With PBEsol+SOC, we obtain for BaCoS$_2$O$_8$ (C2/m, #12) a total magnetic moment per atom of 0.25 μ_B/atom.
Calculations on S$_4$I$_2$O$_{15}$ (P1, #1) with r2SCAN+rVV10 and r2SCAN yield a highest electromechanical coupling k² in the thickness-shear mode of 1.7 %, a maximum e$_{31}$,f of a clamped film of 0.28 C/m2 and a maximum energy harvesting figure of merit of 0.72 GPa.
With HSE06, we obtain for a calcium interstitial ($\mathrm{Ca_{i}}$) in amorphous Si$_{40}$N$_{40}$O$_{20}$ (remark: this method failed its lab check in oxides; a learned potential made the glass; the carrier often lies away from the defect) a site-to-site spread (1σ) of the (+2/+1) transition level above the valence band maximum of 0.46 eV and a site-to-site spread (1σ) of the (+2/0) transition level above the valence band maximum of 0.43 eV.
With r2SCAN+rVV10, we obtain for the calcium indium tin phosphide Ca$_4$InSnP$_2$ (Amm2, #38) (remark: metallic, and in good metals electrons carry most of the heat) a B/G ratio of 1.84, a compressional wave velocity of 4.29 km s⁻¹, a S-wave velocity V$_S$ of 2.41 km s⁻¹, a v$_m$ of 2.68 km s⁻¹, a Debye temp. of 262 K and a minimum lattice thermal conductivity κ$_{min}$ of 0.55 W m-1 K-1.
Calculations on Rb$_6$PoO$_6$ (R$\bar{3}$, #148) with r2SCAN yield an average QTAIM charge of Rb of 0.81 e, an average QTAIM charge of Po of 2.84 e and an average QTAIM charge of O of -1.29 e.
Calculations on TiP$_2$Se$_6$ (Fdd2, #43) with r2SCAN+rVV10 yield a CBM effective mass of 3.00 m0.
With HSE06 + spin-orbit coupling, we obtain for In0.125Al0.875P/Al0.1875Ga0.8125P on GaP(001) a conduction-band edge of Al$_{0.1875}$Ga$_{0.8125}$P above that of In$_{0.125}$Al$_{0.875}$P of 0.437 eV, a valence-band edge of In$_{0.125}$Al$_{0.875}$P above that of Al$_{0.1875}$Ga$_{0.8125}$P of -0.297 eV, a computed E$_g$(In$_{0.125}$Al$_{0.875}$P) of 2.093 eV and a computed E$_g$(Al$_{0.1875}$Ga$_{0.8125}$P) of 2.233 eV.
With r2SCAN, we obtain for the rhodium molybdenum oxide Rh$_2$MoO$_6$ (P$\bar{3}$1m, #162) a bulk modulus B$_0$ of 266 GPa.
Calculations on the (010) surface of FePd5 (Cmmm) with r2SCAN yield a work function Φ of 4.80 eV.
With r2SCAN+rVV10, we obtain for AgPbH$_2$Cl$_8$ (P$\bar{1}$, #2) a first-neighbor distance r(H–Cl) of 1.30 Å, a first-neighbor distance r(Ag–Cl) of 2.48 Å and a first-neighbor distance r(Pb–Cl) of 2.49 Å.
Calculations on BaMnSb (P4/nmm) with r2SCAN (remark: not the ground state) yield a lowest ω$_{opt}$(Γ) (< 0 if imaginary) of 50.80 1/cm.
With SevenNet-0 (machine-learned potential), we obtain for Ti$_2$NiAu intermetallic (P4mm, #99) an E$_f$ of -0.40 eV atom⁻¹.
With r2SCAN, we obtain for In$_2$(CN$_2$)$_3$ (R$\bar{3}$c, #167) a crystal density of 3.75 g/cm³, an E$_{compound}$ − E$_{competing}$ phases of -2 meV atom⁻¹ and a crystal binding energy relative to isolated atoms of 5.17 eV atom⁻¹.
With r2SCAN+rVV10, we obtain for the nickel indium selenide NiIn$_2$Se$_4$ (P1, #1) a CBM effective mass of 1.40 m0.
Calculations on Ag$_4$Ni$_5$ intermetallic (I4/mmm, #139) with PBEsol yield an E$_f$ of 0.11 eV atom⁻¹.
With HSE06, we obtain for MnCrN2 (I-42d) a computed bandgap energy of 0.06 eV.
Calculations on Y2MnIr3 (R-3m) with r2SCAN yield an interband ε$_2$ at 3 eV of 15 and an interband ε$_2$ at 5 eV of 8.0.
Calculations on the promethium dysprosium vanadium oxide PmDyV$_2$O$_8$ (I$\bar{4}$m2, #119) with r2SCAN (remark: 4f levels left out) yield a ΔE$_{hull}$ of 5 meV atom⁻¹ and a crystal density of 5.40 g/cm³.
Calculations on InAs0.125P0.875/In0.9375Al0.0625As on GaSb(001) with HSE06 + spin-orbit coupling yield a conduction-band edge of In$_{0.9375}$Al$_{0.0625}$As above that of InAs$_{0.125}$P$_{0.875}$ of -0.330 eV, a valence-band edge of InAs$_{0.125}$P$_{0.875}$ above that of In$_{0.9375}$Al$_{0.0625}$As of -0.169 eV, a computed E$_g$(InAs$_{0.125}$P$_{0.875}$) of 0.858 eV and a computed E$_g$(In$_{0.9375}$Al$_{0.0625}$As) of 0.359 eV.
Calculations on the potassium iron chloride KFe$_2$Cl$_6$ (P$\bar{1}$, #2) with r2SCAN+U+rVV10 yield a ΔE$_{hull}$ of 61 meV atom⁻¹ and a crystal density of 2.58 g/cm³.
Calculations on FrClF$_4$ (C2/c, #15) with r2SCAN yield an electron effective mass m$_n$* (density of states) of 17 m0, an effective density of states in the conduction band at 300 K of 1.8e+21 cm⁻³, an E$_{CB2}$ − E$_{CB1}$ of 0.00 eV, an effective mass (holes) of 13 m0, a density-of-states mass m$_d$* for holes of 14 m0 and a N$_V$ (300 K) of 1.3e+21 cm⁻³.
With SevenNet-0 (machine-learned potential), we obtain for ZnLi$_7$ intermetallic (Fm$\bar{3}$m, #225) a mean atomic volume of 18.1 A^3/atom.
Calculations on Ti$_4$NSe$_5$ (C2/m, #12) with r2SCAN yield a wavelength at the reflectance minimum of 460 nm and a minimum reflectance of the dip of 30 %.
Calculations on moncheite (platinum ditelluride) with r2SCAN+D4 yield an E$_f$ of -0.43 eV atom⁻¹. When it is measured, the formation enthalpy is -81 kJ/mol, or -0.28 eV/atom (powder, 298.15 K, calorimetry).
With r2SCAN, we obtain for the bismuth indium tantalum oxide Bi$_2$InTaO$_7$ (Imma, #74) an energy offset between the first and second valence bands of 0.03 eV.
Calculations on RbI (100) covered by KI (100) with r2SCAN+rVV10 yield a work of interfacial separation of 0.312 J/m2 and a closest atomic contact across the interface of 3.52 Å.
Calculations on the hafnium nickel silicide HfNi$_2$Si$_3$ (I4/mmm, #139) with r2SCAN yield a reflectivity at 450 nm of 47 %, a reflectivity at 550 nm of 52 %, a reflectivity at 633 nm of 52 % and a reflectivity at 650 nm of 52 %.
With r2SCAN, we obtain for Ba$_3$Zn$_2$In$_3$ intermetallic (Cmcm, #63) an average interband ε₂ between 800 and 2500 nm of 25.
With r2SCAN, we obtain for BaPt$_2$In$_2$ intermetallic (I4/mmm, #139) a mean atomic volume of 25.3 A^3/atom.
Calculations on AgScO$_2$ (01$\bar{1}$2) covered by MgH$_2$ (100) with r2SCAN+rVV10 yield a work of interfacial separation of 1.03 J/m2, a closest atomic contact across the interface of 1.76 Å and an interfacial dipole of 0.641 eV.
With r2SCAN, we obtain for La2NiZrS5 (Cmc21) an elastic modulus c$_{44}$ of 32.0 GPa, an elastic modulus c$_{55}$ of 55.0 GPa and an elastic modulus c$_{66}$ of 44.2 GPa.
With r2SCAN, we obtain for Ti$_2$Ga$_2$Al intermetallic (Cmc2$_1$, #36) an Al 3p orbital occupancy per atom of 2.2 and a mean energy of the filled aluminum 3p states measured from the Fermi level of -3.69 eV.